Simulation summary

* AuRbPo in Pmma, No. 51: HSE06 calculated electronic band gap 1.30 eV
* PtTe<sub>2</sub>Cl<sub>6</sub> in P-1, No. 2: HSE06 calculated electronic band gap 2.39 eV
* B1 zinc sulfide: HSE06 calculated electronic band gap 0.73 eV; vs experiment: ZnS (β, F-43m): band gap 3.6 eV (0 K)
* KAuPaTe3 in Cmcm: HSE06 calculated electronic band gap 1.62 eV
* C<sub>7</sub>H<sub>14</sub>ClNO<sub>6</sub> in P-1, No. 2: HSE06 calculated electronic band gap 5.52 eV
* YFrS<sub>2</sub> in R-3m, No. 166: HSE06 calculated electronic band gap 3.02 eV
* beta-yttrium disilicate: HSE06 calculated electronic band gap 6.60 eV
* Nb6Ru7 in R-3m: r²SCAN calculated electronic band gap 0.00 eV
* MgCaGe(100) surface in Pnma, No. 62, d<sub>slab</sub> = 7.4 Å: HSE03+SOC (remark: doubtful: the gap is so narrow that the bands may be crossed or inverted) calculated electronic band gap 0.11 eV
* KSe3TiZn in No. 11: HSE06 calculated electronic band gap 1.29 eV
* NbCaO<sub>3</sub>F in Pna2<sub>1</sub>, No. 33: HSE06 calculated electronic band gap 5.60 eV
* Cd3Pt4Cu in I4/mmm: r²SCAN calculated electronic band gap 0.00 eV
* Cu3Au-type InNi<sub>3</sub>, [110], [001] shear strain component = +5.4%: HSE06 calculated electronic band gap 0.00 eV; vs experiment: unstrained InNi3 (P63/mmc): band gap 0 eV (a metal, no gap)
* ordered In<sub>0.4</sub>Al<sub>0.6</sub>N in R3m, No. 160, 20 GPa: evGW@r²SCAN calculated electronic band gap 2.69 eV
* ScNa3Cl6 in R-3, No. 148, lattice fixed to that of Na3LuCl6: DD-RSH-CAM calculated electronic band gap 8.35 eV
* In<sub>2</sub>Pd<sub>4</sub>Mg<sub>3</sub> in P-3m1, No. 164, at the lattice parameters of Mg<sub>3</sub>Pd<sub>4</sub>Al<sub>2</sub>: r²SCAN+SOC calculated electronic band gap 0.00 eV
* KHSeO<sub>3</sub> (potassium hydrogen selenite) in P-1, No. 2: HSE06 calculated electronic band gap 5.78 eV
* CuAg<sub>2</sub>AsSe<sub>4</sub> in I-4, No. 82: HSE06 calculated electronic band gap 0.41 eV
* ScMnLa<sub>2</sub>S<sub>6</sub> in P2<sub>1</sub>/c, No. 14: r²SCAN calculated electronic band gap 0.20 eV
* GaHgSBr in P3m1, No. 156: HSE06 calculated electronic band gap 1.32 eV
* Ca<sub>3</sub>Ge<sub>2</sub>As<sub>4</sub> in P2<sub>1</sub>/c, No. 14: HSE06 calculated electronic band gap 1.22 eV
* Rh<sub>3</sub>Sb in P6<sub>3</sub>/mmc, No. 194: HSE06 calculated electronic band gap 0.00 eV
* HgPb<sub>7</sub>Te<sub>8</sub> in Pmmm, No. 47: B1WC calculated electronic band gap 0.67 eV
* chalcopyrite CuGaTe2 in I-42d: r²SCAN calculated electronic band gap 0.72 eV; vs experiment: band gap 1.2 eV